DFT results

Q: What does DFT (r2SCAN) give for NH4ZnBP2O8 [P-1] (remark: without LO-TO splitting)?
A: The highest zone-center phonon frequency is 3423 cm-1.

Task: estimate the hybrid DFT (HSE06) result for CdP4 [P21/c].
Answer: calculated least direct gap 1.22 eV, calculated band gap with spin-orbit coupling 1.03 eV and density 3.80 g/cm³
When CdP4 (P21/c) is measured, the band gap is 0.91 eV and the density is 3.9 g/cm³ (monoclinic).

Q: What does DFT (r2SCAN) give for Ge3 Mn3 V2 [P6₃/mcm, hexagonal]?
A: The shear modulus is 67 GPa and the Young's modulus is 170 GPa.

Task: estimate the DFT (r2SCAN) result for Au5 La4 Pd3 [Pm, monoclinic].
Answer: states at Fermi level with spin-orbit coupling 0.48 per eV per atom

Q: What does r2SCAN+rVV10 give for K2YPaS4 [P2/m]?
A: The sizes of spin moments (with spin-orbit coupling, Pa) is 1.11 μB.

Q: What does r2SCAN+rVV10 give for Ce2 Rb1 S6 Tl3 [C2/m, monoclinic]?
A: The energy above hull is 65 meV/atom, the cohesive energy is 4.28 eV/atom, the density is 5.70 g/cm³ and the formation energy with spin-orbit coupling is -1.323 eV/atom.

Task: estimate the r2SCAN with spin–orbit coupling result for electron carriers in B2 Ca1 O6 Sr2 [C2/m, monoclinic].
Answer: Seebeck coefficient at 900 K (doping 1e+18 per cm³) -578 μV/K, Seebeck coefficient at 900 K (doping 1e+19 per cm³) -380 μV/K, Seebeck coefficient at 900 K (doping 1e+20 per cm³) -193 μV/K and Seebeck coefficient at 900 K (doping 1e+21 per cm³) -61 μV/K

Task: estimate the DFT (r2SCAN) result for Br1 O4 W1 Y1 [P1̄, triclinic].
Answer: elastic constant (C44) 14.0 GPa, elastic constant (C55) 26.4 GPa, elastic constant (C66) 16.6 GPa, elastic constant (C14) -2.1 GPa, elastic constant (C15) 5.2 GPa and elastic constant (C16) 4.7 GPa

Q: What does r2SCAN+SOC give for Ti2WPd3Ge3 [Amm2]?
A: The volume is 15 Å³/atom.

Q: What does DFT (r2SCAN) give for Al2Ga2P3As [P3m1]?
A: The formation energy is -0.6 eV/atom.

Task: estimate the DFT (r2SCAN) result for Ga4 Ge3 Pd1 Sr2 [P4̄m2, tetragonal].
Answer: quadrupole coupling size (Pd) 82.6 MHz and highest NQR line (Pd) 24.8 MHz

Q: What does r2SCAN+rVV10 give for ordered NbMoSe₂.₅Te₁.₅ [P3m1, trigonal]?
A: The density is 6.840 g/cm³, the mean distance to the nearest neighbour is 2.619 Å, the lattice constant a is 3.469 Å, the lattice constant c is 26.91 Å and the mean distance from the Nb site to its 6 nearest neighbours is 2.686 Å.

Task: estimate the r2SCAN+U result for a neutral vacant O site (Va_O) in vanadium dioxide (VO₂) [P4/ncc, tetragonal] (16g site at (0.09, 0.09, 0.38), under O-rich conditions).
Answer: change of net moment 2 μB

Task: estimate the DFT (r2SCAN) result for β-silicon nitride.
Answer: lowest optical phonon at the zone centre (negative if imaginary) 185.0 cm⁻¹

Task: estimate the r2SCAN+rVV10 result for Ag3 Ba2 Bi4 Sn1 [P4̄m2, tetragonal].
Answer: states at the Fermi level 0.22 per eV per atom

Task: estimate the r2SCAN with hybrid band edges result for amorphous Hf0.6La0.4O1.1N0.47 on GaN (remark: a learned potential made the glass).
Answer: hole barrier -0.404 eV

Task: estimate the DFT (r2SCAN) result for C2 P1 Sc4 [Cmcm, orthorhombic].
Answer: field gradient Vzz (C) 0.38 ×10²¹ V/m², field gradient's asymmetry (C) 0.86, field gradient Vzz (P) -3.25 ×10²¹ V/m² and field gradient's asymmetry (P) 0.35

Task: estimate the DFT (r2SCAN) result for a (101)-oriented Fe1 Ir3 surface [I4/mmm, tetragonal] (top layer half a layer of Fe, then Ir).
Answer: outer atoms move out from slab middle (Fe) -0.20 Å

Task: estimate the DFT (r2SCAN) result for Al2 Co1 Mn1 [I4/mmm, tetragonal].
Answer: elastic constant (C11) 272 GPa, elastic constant (C12) 51.3 GPa, elastic constant (C13) 118 GPa, elastic constant (C33) 157 GPa, elastic constant (C44) 140 GPa and elastic constant (C66) 80.0 GPa

Q: What does r2SCAN+D4 give for Br2 Cl4 K2 S1 [I4/m, tetragonal]?
A: The mean electron effective mass is 0.55 m_e.

Q: What does r2SCAN+rVV10 give for Ba1 Ni1 Sn1 [C2/m, monoclinic]?
A: The volume is 27 Å³/atom.

Task: estimate the r2SCAN+rVV10 result for Ge1 Ir1 Pt1 Si1 [Pmn2₁, orthorhombic].
Answer: density of states within about 0.2 eV of the Fermi level 0.129 states/eV per atom

Task: estimate the DFT (r2SCAN) result for Mn2 Sn1 Ti2 [Cmmm, orthorhombic].
Answer: electrons per atom (filled shells, Ti 3d) 2.9, band centre from the Fermi level (filled shells, Ti 3d) -1.60 eV, electrons per atom (filled shells, Mn 3d) 5.7, band centre from the Fermi level (filled shells, Mn 3d) -2.54 eV, electrons per atom (filled shells, Sn 5s) 1.5 and band centre from the Fermi level (filled shells, Sn 5s) -7.76 eV

Q: What does DFT (r2SCAN) give for a neutral vacant Pt site (VPt) in Mg4 Pt15 Sb1 [P4/mmm, tetragonal] (1c position, (x, y, z) = (0.5, 0.5, 0), platinum-rich environment)?
A: The unrelaxed formation energy is 0.48 eV and the change of net moment is 0.0 μB.